DFT results

Within r2SCAN+rVV10 shifted to the HSE06 gap, KNa2Mg2H7 (I4/mmm) is found to have a photon energy at which the direct absorption coefficient reaches 1 μm⁻¹ of 4.93 eV, a calculated absorption threshold measured from the band-gap energy of 0.55 eV, a photon energy at which the direct absorption coefficient reaches 10 μm⁻¹ of 5.71 eV, a 589 nm absorption coefficient due to k-conserving transitions of 0.00 per μm and an ideal solar cell efficiency for a 0.5 μm thick absorber with direct absorption only of 0.0 %.

Within PET-OMat-S (machine-learned potential), rhombohedral perovskite LaGaO₃ is found to have a mean phonon thermal conductivity κ_ph at a temperature of 300 K of 2.961 W/(m·K), a phonon thermal conductivity perpendicular to the c-axis at 300 K of 2.947 W/(m·K), a κ_L,c(300 K) of 2.988 W/(m·K) and a lattice thermal conductivity (κ_xx + κ_yy + κ_zz)/3 at 300 K with one isotope per element of 2.965 W/(m·K).

CuIrS₂ (R3̄m) was studied in DFT (r2SCAN) (remark: has imaginary modes; without LO-TO splitting), where its highest optical phonon frequency at Γ equals 448 cm-1.

Within DFT (r2SCAN), Mg₂Pd₂Ga₃ (C2/m) is found to have a worst-axis resistivity scaling figure of merit ρ_0 × λ of 23.8 ×10⁻¹⁶ Ω m².

Within DFT (r2SCAN), CrRh₅Pt₆ (Immm) is found to have a V_zz at the Cr nucleus of -0.25 ×10²¹ V/m², a magnitude of e²qQ/h at the Cr site of 0.923 MHz and a Cr NQR frequency ν_NQR (highest line) of 0.463 MHz.

Nb2S3 (P21/m) was studied in r2SCAN+rVV10, where its E_form equals -1.28 eV/atom.

Ca₂NiPt₂ (Immm) was studied in DFT (r2SCAN), where its electron-phonon interaction constant λ_el-ph equals 0.17, its percentage of the electron-phonon coupling constant λ from the three lowest branches equals 39 %, its T_c equals 0.00 K, its anisotropic superconducting transition temperature equals 0.00 K, its Sommerfeld constant γ including the electron-phonon factor (1 + λ) equals 5.6 mJ/(K² mol of formula units) and its electronic density of states N(E_F) for both spin directions equals 0.41 per eV per atom.

Within DFT (r2SCAN), the (011) surface of Fe5Co6Ge (Immm) is found to have a surface energy σ of 2.51 J/m2.

popovite (Cu₅O₂(AsO₄)₂) (double counting: fixed, bands: r2scan, kelvin: 600) was studied in r2SCAN+DMFT at 600 K with no U on the anions and a fixed double counting, where its proportion of states on the magnetic ions at the poorer edge of the DMFT band gap, defined as 0 if the gap is absent or set by a broad band equals 0.00 %.

CaLaCrSnO₆ (Pc) was studied in r2SCAN+U and HSE06, where its elastic modulus c11 equals 293 GPa, its elastic modulus c12 equals 133 GPa, its elastic modulus c13 equals 122 GPa, its elastic modulus c22 equals 279 GPa, its elastic modulus c23 equals 109 GPa and its elastic modulus c33 equals 301 GPa.

When LuNi2B2C (I4/mmm) is measured, a = 3.464, c = 10.631 Å (diffraction). LuNi₂B₂C (I4/mmm) was studied in optB86b-vdW, where its unit-cell edge length a equals 3.453 Å and its cell parameter along the c axis equals 10.525 Å.

Within DFT (r2SCAN), a Bi substitutional on Hf in non-crystalline Hf₃₃.₃₃O₆₆.₆₇ (site-mean value, ε_F = 0 at VBM, reference phases: bismuth (rhombohedral), hafnium (hcp)) (remark: the same calculation in HSE06 failed its lab check; a learned potential made the glass) is found to have an E_form for charge state +1 of 7.88 eV, an E_form for charge state 0 of 8.89 eV, an E_form for charge state -1 of 9.72 eV and an E_form for charge state -2 of 13.75 eV.

W₂MnFe₃ (R3̄m) was studied in r2SCAN with spin–orbit coupling, where its magnetocrystalline anisotropy energy per unit volume equals -14.9 MJ/m³ and its magnetic anisotropy energy (MAE) equals -1.8 meV per magnetic atom.

Within hybrid DFT (HSE06), a vanadium substitutional on Cu in Cu₂Ga₂Te₃S (C2) is found to have a (1+/0) charge transition level above the VBM of 1.18 eV and a donor ionization energy (1+/0) of 0.30 eV.

Within AM05, Au2SnSb (P-6m2) is found to have a DOS within ~0.2 eV of E_F of 0.418 states/eV per atom.

BiSnTe₂ (Cmcm) was studied in r2SCAN+rVV10, where its reflectivity for light of wavelength 450 nm equals 70 %, its reflectivity for light of wavelength 550 nm equals 72 %, its reflectivity for light of wavelength 633 nm equals 66 % and its reflectivity for light of wavelength 650 nm equals 65 %.